CoInMgNi (space group F4̄3m) / GGA-PBEsol / cell volume per atom 14 Å³/atom
BaIrF6 (space group R-3m), +3% uniaxial strain along [11-20] / r²SCAN / cell volume per atom 15 Å³/atom; vs expt.: unstrained BaIrF6 (R-3): volume = 14.38 Å³/atom (293 K, diffraction)
Fe₄Ge₃Si₃ (space group C222), uniaxial strain ∥ [001]: -0.75% / r²SCAN / cell volume per atom 12 Å³/atom
LiV2O4 (space group Fd-3m) / r²SCAN / cell volume per atom 10 Å³/atom; vs expt.: volume = 10.00 Å³/atom (295 K, diffraction)
C₁₈H₈N₅S₂ (space group P2₁/m) / r2SCAN+rVV10 / cell volume per atom 11 Å³/atom
AlCuNb₄ (space group I422) / HSE06 / cell volume per atom 17 Å³/atom
CaIn₅ (space group Immm) / r²SCAN / cell volume per atom 26 Å³/atom
MnIrP (space group P-62m) / GGA-PBEsol / cell volume per atom 13 Å³/atom
Cr2AuC (space group P63/mmc) / r²SCAN / cell volume per atom 13 Å³/atom
HfI₆Li₂ (space group P3̄1m) / rVV10 / cell volume per atom 34 Å³/atom
V2MoGe2 (space group P4/mbm), +1% biaxial strain in the (110) plane / HSEsol / cell volume per atom 14 Å³/atom
GeHgSe (space group Pmn2₁), +2.4% isotropic strain within the (001) plane / LDA / cell volume per atom 25 Å³/atom
tetragonal O₃PbTi (space group P4mm) / GGA-PBEsol / cell volume per atom 13 Å³/atom; vs expt.: volume = 12.68 Å³/atom (298 K, diffraction)
CuNV₂Zr (space group P4/mmm) / r2SCAN+SOC / cell volume per atom 13 Å³/atom
Bi₂CaNa₄ (space group R3̄m) / GGA-PBEsol / cell volume per atom 30 Å³/atom
Co3ZnAl2 (space group P4/mmm) / r²SCAN / cell volume per atom 11 Å³/atom